Task: estimate the r²SCAN result for Ba2RhPdZn6 (space group Fm-3m).
Answer: computed bandgap energy 0.00 eV

Task: estimate the HSE result for KGd(BH4)4 (space group P21/c).
Answer: computed bandgap energy 5.84 eV

Q: What does AM05 give for KNaPH (space group P3m1) (+3% uniaxial deformation along [11-20])?
A: The computed bandgap energy is 1.08 eV.

Task: estimate the HISS+SOC result for TiAl3 (space group Pm-3m) (on the lattice of TiRu3).
Answer: computed bandgap energy 0.00 eV
Experimentally, unstrained TiAl3 (phase not stated) has a band gap of 0 eV (metallic, no gap).

Q: What does HSE give for C$_{12}$H$_8$F$_2$N$_2$ (space group P2$_1$/c)?
A: The computed bandgap energy is 3.10 eV.

Q: What does AM05 give for Fe$_2$CoAl$_2$Ga$_2$ (space group Fmmm) (under biaxial strain of -4.5% in the (001) plane)?
A: The computed bandgap energy is 0.00 eV.

Task: estimate the HSE result for Zn5TeSe4 (space group I-4m2).
Answer: computed bandgap energy 2.07 eV

Task: estimate the B1WC result for ClBr (space group P2$_1$/c).
Answer: computed bandgap energy 2.63 eV

Task: estimate the HSE result for ekanite (Ca$_2$ThSi$_8$O$_{20}$).
Answer: computed bandgap energy 6.79 eV

Task: estimate the HSE result for RhSeF (space group P3m1).
Answer: computed bandgap energy 1.74 eV

Q: What does r²SCAN give for AuAlS$_2$ (space group C2/c) (under biaxial strain of +0.75% in the (001) plane)?
A: The computed bandgap energy is 1.14 eV.

Task: estimate the r²SCAN result for Rb$_2$CoH$_5$ (space group P4/mmm).
Answer: computed bandgap energy 0.92 eV

Task: estimate the r²SCAN result for ScHf$_4$Se$_8$ (space group R-3m).
Answer: computed bandgap energy 0.00 eV

Task: estimate the HSE result for PaCBr (space group C2/m).
Answer: computed bandgap energy 0.58 eV

Q: What does HSE06+D3(BJ) give for TaTe2 (space group R3m)?
A: The computed bandgap energy is 0.00 eV.
As measured, TaTe2 (C2/m) has a band gap of 0 eV (metallic, no gap).

Q: What does DFT-LDA give for FrNa2TaO4 (space group I-42m)?
A: The computed bandgap energy is 3.32 eV.

Q: What does HSE give for LiTlMnI$_4$ (space group I-4)?
A: The computed bandgap energy is 3.81 eV.

Task: estimate the GGA-PBEsol result for ordered GaSe$_{0.75}$S$_{1.25}$ (space group P1) (under biaxial strain of +1.2% in the (001) plane).
Answer: computed bandgap energy 0.89 eV

Q: What does r2SCAN+rVV10 give for C13H20BrNO2 (space group P-1)?
A: The computed bandgap energy is 3.03 eV.

Task: estimate the r2SCAN+U+rVV10 result for CuRuO4 (space group I41/a).
Answer: computed bandgap energy 0.00 eV

Q: What does B3LYP give for perovskite praseodymium scandate (remark: 4f levels left out)?
A: The computed bandgap energy is 6.30 eV.
In the lab, it shows a band gap of 4.74 eV.

Task: estimate the HSE result for CaYAuS$_3$ (space group Cmcm).
Answer: computed bandgap energy 2.44 eV

Task: estimate the DFT-LDA result for Sc$_2$AsTe (space group P6$_3$/mmc) (under biaxial strain of -2% in the (0001) plane).
Answer: computed bandgap energy 0.00 eV

Q: What does HSE give for a random alloy of (V$_x$In$_{1-x}$)$_2$O$_3$ (x = 0.25) (space group R-3c)?
A: The computed bandgap energy is 1.87 eV.